* monoclinic BaMg6Au3 [P21/m, no. 11]: DFT (r2SCAN) DOS at E_F 0.43 per eV per atom
* Li2HfO3 [C2/c], N on O's site, site 4c at 0.25 0.25 0: r2SCAN with HSE06 band edges (remark: further charges may be stable) number of unpaired electrons (q = +3) 2, number of unpaired electrons (q = +1) 2, number of unpaired electrons (q = 0) 1, number of unpaired electrons (q = -1) 0.00
* monoclinic ZrMoS4 [Pm, no. 6]: rVV10 frequency of the lowest Γ-point optical mode (negative values denote imaginary frequencies) 107.2 cm-1
* BaCu3O4 [Cmmm], +1.5% uniaxial strain along [001]: DFT (r2SCAN) V/N 15 Å³/atom [expt.: unstrained BaCu3O4 (Cmmm): volume 14.97 Å³/atom (diffraction)]
* hexagonal HgS [P63/m, no. 176]: r2SCAN+SOC (remark: The undoped crystal's own electrons and holes change the coefficient by 10 μV/K or more up to 10¹⁸ per cm³ at 300 K, up to 10¹⁹ at 600 K and up to 10²⁰ at 900 K, and the second set's often at heavier doping and lower temperature too. Those values, of which some even have their sign reversed, hang on the gap, and on giving electrons and holes the same relaxation time. r2SCAN usually makes a gap too narrow. HSE06 gives these bands a gap of 0.67 eV) undoped thermopower at 300 K with ∇T along a -195 μV K⁻¹, undoped thermopower at 600 K with ∇T along a -156 μV K⁻¹, undoped thermopower at 900 K with ∇T along a -153 μV K⁻¹, intrinsic c-axis thermopower at 600 K -2 μV K⁻¹, intrinsic c-axis thermopower at 900 K 1 μV K⁻¹
* Fm-3m Al(111) on P-3m1 HfSe2(0001): r2SCAN+rVV10 shortest nearest-neighbour distance across the interface 2.95 Å, interfacial dipole -0.92 eV
* monoclinic ordered Sc2MnFeSi1.5Ge0.5 [Pm, no. 6], ε_biax = +1.5% in the (010) plane: PBEsol+DMFT maximum PM-phase persistent d-shell moment 2.858 μB, instantaneous d-shell moment (maximum over sites) 3.206 μB
* orthorhombic ordered In0.25Ga0.5Al0.25As [Pmm2, no. 25], ε_biax = +0.8% in the (001) plane: hybrid DFT (HSE06) computed E_g^dir 1.220 eV, strain-induced change in total energy 1.053 meV per atom, direction-averaged in-plane stress σ_ip (positive for tension) 0.861 GPa